KF2 (space group I4/mmm); DFT-r2SCAN; density 2.58 g/cm³; energy above competing phases -24 meV/atom; cohesive energy 2.92 eV/atom
Hf2O2SeS (space group P21); DFT-PBE; energy of formation -2.42 eV per atom
MoVS4 (space group Pmma), sheet, 2 layers thick; PBE+D3(BJ); cleavage energy 0.61 J/m²
YNiSi2 (space group Cmcm); r2SCAN, for the best-conducting or the mean polarisation (remark: above a zero of ε1 at 1.82 eV that is too damped to count); energy of the lowest plasmon for the best-conducting or the mean polarisation 16.98 eV
Th2TlSb (space group R-3m); PBEsol with the coupling to phonons; Sommerfeld coefficient γ 3.56 mJ/(mol K²)
KNaTa2O6 (space group Fm-3m); DFT-r2SCAN; energy of formation -2.90 eV per atom
tetragonal PbTiO3 (space group P4mm), -2.4% biaxial strain in the (001) plane; PBE+U; calculated band gap 2.29 eV
CdZnTe2 (space group R3m); LAK; calculated band gap 1.44 eV
Ti2Ni3Sn2 (space group R3m); DFT-r2SCAN; density 7.86 g/cm³; energy above competing phases 67 meV/atom; cohesive energy 4.72 eV/atom; states at Fermi level 0.49 per eV per atom
RbSc(SO4)2 (space group C2/m); r2SCAN+rVV10; density 2.96 g/cm³; energy above competing phases -24 meV/atom; cohesive energy 5.09 eV/atom
WS2, doped with 10^20.17 cm⁻³ Nb, grown at 950 °C with anion share 0.6 and 10^−3.5 bar of hydrogen, annealed at 600 °C; HSE06 defect energies in mass action (remark: hydrogen from H2 or its compound with the anion, whichever gives it the lower chemical potential); log10 of the holes per cm³ 19.32; supersaturation -0.284 eV
serrabrancaite (MnPO4·H2O); r2SCAN+U+rVV10; density 3.19 g/cm³; energy above competing phases -43 meV/atom
EuPaO4 (space group I41/amd); DFT-r2SCAN; density 9.36 g/cm³; cohesive energy 7.06 eV/atom
Ba2MgCd3Bi4 (space group P4/nmm); r2SCAN+rVV10; density 7.63 g/cm³; energy above competing phases 19 meV/atom; cohesive energy 2.63 eV/atom; states at Fermi level 0.037 per eV per atom
ZrMo3Te8 (space group Pm), uniaxial strain ε = -1.2% along [001]; rVV10; calculated band gap 0.00 eV
mercurous oxide (Hg2O) (space group C2/c); DFT-r2SCAN; net moment 0.00 μB per atom
RbTlBr3 (space group C2); r2SCAN+rVV10; energy of formation -1.17 eV per atom
hexagonal close-packed zinc, at a pressure of 5 GPa; DFT-r2SCAN; density of states within about 0.2 eV of the Fermi level 0.164 states/eV per atom; mean Fermi velocity 15.48 10⁵ m/s; Drude plasma energy (mean over directions) 9.400 eV; Drude plasma energy (in the basal plane) 8.542 eV; Drude plasma energy (along c) 10.91 eV; resistivity times mean free path, ρλ (mean over directions) 9.226 10⁻¹⁶ Ω m² [measured: Zn (P63/mmc) at ambient pressure: plasma energy = 10 eV, plasma energy = 10.01 eV]
BaCu2P2 (space group I4/mmm); r2SCAN+rVV10; ratio of the second-greatest to the greatest of the three principal plasma energies 1
Sm7Hg6Si2 (space group I4/mmm); DFT-r2SCAN; energy of formation -0.49 eV per atom
chalcopyrite AgGaSe2 (space group I-42d); HSE06@PBE; calculated smallest direct gap 1.096 eV [measured: band gap = 1.79 eV]
cubic boron arsenide (space group F-43m); DFT-PBE; volume 13.9 Å³ per atom [measured: volume = 13.63 Å³/atom (diffraction)]
PrNi2As2 (space group I4/mmm); a learned potential, quasi-harmonic to first order, on a structure that the potential relaxed and DFT didn't; mean linear thermal expansion at 300 K by a learned potential 14.7 10⁻⁶/K; mean linear thermal expansion from 300 to 1000 K by a learned potential 15.3 10⁻⁶/K; mean Grüneisen parameter at 300 K by a learned potential 2.22; thermal pressure coefficient at 300 K by a learned potential 5.31 MPa/K; thermal expansion along a at 300 K by a learned potential 16.4 10⁻⁶/K; thermal expansion along b at 300 K by a learned potential 16.4 10⁻⁶/K
sodium manganese trifluoride (NaMnF3) (space group Pnma); r2SCAN+U; net moment 0.00 μB per atom